Simulation summary

r²SCAN gives CoGa3 (Pnma) (remark: elastically unstable) a density of 7.77 g/cm^3. HSE06 gives KAu₂PO₄ (I4̄2m, No. 121) (constrained to the KAg₂PO₄ lattice) (remark: doubtful) a calculated lowest direct band-gap energy E_dir of 1.802 eV. r²SCAN+D3(BJ)-ATM gives scheelite-type LuVO₄ (I4₁/a, No. 88) (under biaxial strain of -1% in the (110) plane) an average ε∞ of 4.888 and an orientationally averaged refractive index in the long-wavelength limit of 2.211. r²SCAN+rVV10 predicts that K₂PtCl₆(111) deposited on SnF₃(111) has an interface separation energy of 0.229 J/m2, a shortest distance across the interface of 2.54 Å and an interface dipole barrier of -0.478 eV. r²SCAN gives palmierite-type Ba₃(PO₄)₂ (evaluated at temperature T = 300 K) a 50% thermal conductivity accumulation frequency at 100 nm grain size of 61 1/cm and a 90% thermal conductivity accumulation frequency at 100 nm grain size of 189 1/cm. r²SCAN gives Ti₄Zn₅Ga₂ (P2/m, No. 10) a saturation magnetization of 0.069 T and a P(EF) of -8 %. HSE06@PBE gives CaF₂ (P4₂/mnm, No. 136) a calculated lowest direct band-gap energy E_dir of 9.030 eV. In the lab, CaF2 (Fm-3m) shows a smallest direct gap of 12.1 eV (far-UV reflectance). r²SCAN predicts that BaRhIn (C2/m, No. 12) has a DOS at the Fermi level of 0.60 per eV per atom. PBEsol predicts that Np₂Te₅ (P4₂/nmc, No. 137) (uniaxially strained by +1.5% along [110]) (remark: doubtful: the k-mesh, or the interpolation on it, may be too coarse) has a net spin moment of 0.9 μB/atom. r²SCAN predicts that LiBa₂Cu₃O₆ (Fmmm, No. 69) has an electron density-of-states effective mass of 2.8 m_e, a CB effective density of states at 300 K of 1.2e+20 cm⁻³, a spacing of the two lowest conduction bands in the spin channel of the CBM of 0.05 eV, a mh* (DOS) of 25 m_e, a Nv at 300 K of 3.1e+21 cm⁻³ and a separation of the two highest valence bands in the VBM spin channel of 0.00 eV. r²SCAN predicts that YMg₁₄Sb (Amm2, No. 38) has a ħω_p of 3.89 eV, a root-mean-square Fermi velocity of 5.79 ×10⁵ m/s, a resistivity–mean free path product (ρλ) of 20.5 ×10⁻¹⁶ Ω m², a smallest principal plasma frequency of 3.10 eV, a Drude plasma energy (maximum over directions) of 4.33 eV and a product of bulk resistivity and mean free path (ρ0λ) along the optimal axis of 16.8 ×10⁻¹⁶ Ω m². r²SCAN gives LuCu₂ScO₂Se₂ (P4mm, No. 99) an energy above the convex hull of 54 meV/atom, a cohesion energy of 5.42 eV atom⁻¹ and a density of 7.30 g/cm^3. r²SCAN gives Y₂MgIr₄Ge₃ (P4̄m2, No. 115) a DOS at the Fermi level of 0.50 per eV per atom. r²SCAN gives La2Pt4AlGe3 (P-4m2) a volume-normalized absorption cross section of a small nanosphere in water (400–700 nm) of 21 μm²/μm³ and a volume-normalized absorption cross section of a small nanosphere in water (700–1350 nm) of 7.6 μm²/μm³. DD-r²SCANH+SOC predicts that Ti₄Pt₄In₂BiSb (I4̄, No. 82) (+4.5% [110] uniaxial strain, lateral dimensions fixed) has a calculated VBM–CBM gap of 0.9 eV. r²SCAN+rVV10 predicts that KOH·4H₂O (P2₁/c, No. 14) has an elastic tensor component C44 of 10.0 GPa, an elastic tensor component C55 of 9.6 GPa, an elastic tensor component C66 of 7.1 GPa, an elastic tensor component C15 of -1.5 GPa, an elastic tensor component C25 of 1.9 GPa and an elastic tensor component C35 of 2.8 GPa. r²SCAN+rVV10 predicts that Ag₃Po₂Cl₂ (C2/m, No. 12) has a reflection dip wavelength λ_dip of 640 nm and a reflectance at the dip of 27 %. Boltzmann equation in PET-MAD, on a structure that the potential relaxed and DFT didn't predicts that SrAl₂O₄ (P2₁, No. 4) (temperature: 300) has an average κL at 300 K (MLIP, BTE) of 2.33 W/m·K, a MLIP-BTE lattice thermal conductivity κL in the best-conducting direction at 300 K of 2.67 W/m·K, a phonon thermal conductivity κph in the direction where it is lowest, from the Boltzmann equation with an ML potential at 300 K of 2.01 W/m·K, a MLIP-based Boltzmann-transport lattice thermal conductivity anisotropy (highest/lowest direction) at 300 K of 1.33, an orientation-averaged phonon thermal conductivity at 300 K excluding phonon-isotope scattering (BTE with MLIP force constants) of 2.33 W/m·K and a mean frequency-normalised phonon linewidth at 300 K from MLIP-based Boltzmann transport of 2.30 %. r²SCAN+rVV10 predicts that HgCdTe₂(100) [zincblende (110)] deposited on Ag₂BaSnS₄(001) has an interface separation energy of 0.33 J/m2, a shortest distance across the interface of 2.69 Å and an interface dipole barrier of -0.04 eV. r²SCAN predicts that Sr₃InRhO₆ (R3̄c, No. 167) (evaluated at temperature T = 600 K) has a cutoff frequency for 50% of the phonon heat transport of 69 1/cm and a cutoff frequency for 90% of the phonon heat transport of 210 1/cm. r²SCAN+rVV10, from the Fermi surface gives KBaHgSbO₆ (F4̄3m, No. 216) an average Drude plasma frequency of 2.57 eV. LDA gives TaCuCo4 (F-43m) a density of states within about 0.2 eV of the Fermi energy of 1.453 states/eV per atom, a spin polarization ratio near the Fermi energy of -50.46 % and a highest spin moment of any atom of 0.672 Bohr magnetons. r²SCAN gives K2Al2O(OH)6 (Aea2) a calculated Eg^dir of 5.26 eV. r²SCAN predicts that Cs2Al2O(AsO4)2 (P-1) has an energy above the convex hull of 0.0 meV/atom, a cohesion energy of 4.91 eV atom⁻¹ and a density of 3.83 g/cm^3. r²SCAN predicts that Al₄Si₁₃ (R3m, No. 160) (ISPIN = 1) has a calculated VBM–CBM gap of 0.0 eV. r²SCAN with HSE06 band edges gives substitutional S on the As site (SAs) in PtSi₃As₂ (P1, No. 1) (Wyckoff position 1a (0.94, 0.56, 0.59)) (remark: further charges may be stable) a trap level Et − Ev (+/0) of 0.75 eV and a trap depth Ec − Et (+/0) of 0.01 eV. r²SCAN+rVV10 gives 2H-MoTe₂ (evaluated at temperature T = 600 K) a phonon thermal conductivity of 8.8 W/m·K, a lattice thermal conductivity κ_pure of isotopically pure material of 9.1 W/m·K, a phonon thermal conductivity κph in grains of size 100 nm of 5.7 W/m·K, a lattice component of thermal diffusivity of 5.5 mm²/s, a volumetric specific heat at constant volume of 1.59 MJ/(m³ K) and a heat-capacity-weighted anharmonic linewidth-to-frequency ratio in percent of 0.86. PBEsol gives Ir₂SnGeTe₈ (P1̄, No. 2) a V/N of 26 Å³ per atom. r²SCAN+rVV10 gives Cs₂HgBiH (P2₁/m, No. 11) an E_f of -0.4 eV atom⁻¹. r²SCAN with HSE06 band edges predicts that a La vacancy (VLa) in LaMg₂NbN₄ (Pmn2₁, No. 31) (remark: further charges may be stable) has a zero-phonon line for electron capture in charge state -2 of 2.12 eV, a Franck-Condon shift dFC for capture of an electron by a center of charge -2 of 0.49 eV, a mean phonon energy Eph for capture of an electron by the -2 charge state of 64 meV, a Huang–Rhys factor S (lower bound, electron capture, q = -2) of 7.7, a classical energy barrier to non-radiative electron capture by the defect in charge state -2 of 1.34 eV and a luminescence band maximum for radiative capture of an electron by the defect with charge -2 of 1.63 eV. r²SCAN predicts that SmCrGe₃ (P6₃/mmc, No. 194) has a Sm 5d partial density of states at the Fermi level per eV per Sm atom of 0.21, a Cr 3d partial density of states at the Fermi level per eV per Cr atom of 0.42, a Ge 4s partial density of states at the Fermi level per eV per Ge atom of 0.027 and a Ge 4p partial density of states at the Fermi level per eV per Ge atom of 0.12. r²SCAN predicts that Ca2LuRuO6 (P21/c) has a mean Bader effective charge QB of Ca of 1.60 e, a mean Bader effective charge QB of Lu of 2.17 e, a mean Bader effective charge QB of Ru of 2.15 e and a mean Bader effective charge QB of O of -1.25 e.